First-principles data

Task: estimate the r2SCAN+U shifted to the HSE06 gap result for MgFe2O(PO4)2 (Pnma).
Answer: refractive index n along [100] at λ = 589 nm 1.90, refractive index for 589 nm light polarised parallel to the b-axis 1.90 and n (E ∥ c, λ = 589 nm) 1.84

Q: What does r2SCAN+rVV10 shifted to the HSE06 gap give for NaAuSiH6 (P1)?
A: The principal refractive index at 589 nm approximately along b* is 1.82, the principal refractive index at 589 nm (5° from a) is 1.87 and the refractive index at 7° from [001] at a wavelength of 589 nm is 1.91.

Task: estimate the r2SCAN+rVV10 shifted to the HSE06 gap result for ordered K0.5Na0.5InBr2 (P2/m).
Answer: refractive index for 589 nm light polarised parallel to the b-axis 2.08, refractive index n along [100] at λ = 589 nm 2.08 and index of refraction at 589 nm for light polarized perpendicular to the ab-plane 2.12

Task: estimate the r2SCAN+U shifted to the HSE06 gap result for the sodium cobalt oxide Na7Co2O6 (Cc).
Answer: refractive index n along [100] at λ = 589 nm 1.73, refractive index for 589 nm light polarised parallel to the b-axis 1.80 and index of refraction at 589 nm for light polarized perpendicular to the ab-plane 1.86

Q: What does r2SCAN+U shifted to the HSE06 gap give for beta-cobalt(II) pyroarsenate (C2/m)?
A: The principal refractive index at 589 nm (31° from a) is 1.88, the refractive index at 43° from [001] at a wavelength of 589 nm is 1.90 and the refractive index for 589 nm light polarised parallel to the b-axis is 1.90.

Q: What does r2SCAN+U shifted to the HSE06 gap give for the sodium titanium vanadium oxide Na2TiV2O6 (C2/m)?
A: The n(589 nm) nearly ⊥ ab is 1.86, the principal refractive index at 589 nm (7° from a) is 2.16 and the refractive index for 589 nm light polarised parallel to the b-axis is 2.36.

Q: What does r2SCAN shifted to the HSE06 gap give for BaSm2PdO5 (P4/mbm)?
A: The ordinary-ray index of refraction at a wavelength of 589 nm is 2.19 and the n (E ∥ c, λ = 589 nm) is 2.27.

Q: What does r2SCAN shifted to the HSE06 gap give for ordered Mg0.75Cd0.25O (Pmmm)?
A: The refractive index n along [100] at λ = 589 nm is 1.84, the refractive index for 589 nm light polarised parallel to the b-axis is 1.88 and the n (E ∥ c, λ = 589 nm) is 1.87.

Task: estimate the r2SCAN shifted to the HSE06 gap result for CuMg(SeO4)2 (P2_1/c).
Answer: refractive index n for 589 nm light polarised nearly normal to the b–c plane 1.74, refractive index for 589 nm light polarised parallel to the b-axis 1.76 and refractive index at 3° from [001] at a wavelength of 589 nm 1.80

Q: What does r2SCAN shifted to the HSE06 gap give for CaZnSi2O6 (C2/c)?
A: The principal refractive index at 589 nm (11° from a) is 1.63, the refractive index for 589 nm light polarised parallel to the b-axis is 1.65 and the refractive index at 31° from [001] at a wavelength of 589 nm is 1.68.
When it is measured, the refractive index is 1.72 (powder, at 589 nm, middle principal value, optical microscopy).

Q: What does r2SCAN shifted to the HSE06 gap give for the calcium copper neptunium selenide CaCuNpSe3 (Cmcm)?
A: The refractive index n along [100] at λ = 589 nm is 3.04, the refractive index for 589 nm light polarised parallel to the b-axis is 2.81 and the n (E ∥ c, λ = 589 nm) is 2.99.

Task: estimate the r2SCAN shifted to the HSE06 gap result for AcH(CN2) (Cmcm).
Answer: refractive index n along [100] at λ = 589 nm 1.96, refractive index for 589 nm light polarised parallel to the b-axis 2.40 and n (E ∥ c, λ = 589 nm) 1.96